Computed values

Formula & Symmetry & Method & Remark & Volume [Å³ per atom] & expt. \\
\hline
NbWMo$_2$ & P4/mmm & HSE06 & - & 16.0 & - \\
RuGe$_2$ & C2/m & r²SCAN & - & 15.6 & - \\
Mg7OsBe8Si16P32 & P1 & r2SCANh & - & 18.5 & - \\
Bi$_7$Ta$_3$O$_{18}$ & C2/m & r²SCAN & - & 14.6 & volume = 14.47 Å³/atom (293 K, diffraction) \\
RbClF$_6$ & R$\bar{3}$m & SevenNet-0 (machine-learned potential) & doubtful: it relaxed to a cell whose proportions differ from the given one's by over 8% & 18.5 & - \\
rutile TiO2 & P42/mnm & SevenNet-0 (machine-learned potential) & - & 10.7 & volume = 10.40 Å³/atom (diffraction) \\
Y$_2$ScGaN$_4$ & Pmmm & LDA & - & 12.4 & - \\
CaCu5-type LaNi$_5$ & - & PBEsol & - & 13.7 & volume = 14.42 Å³/atom (diffraction) \\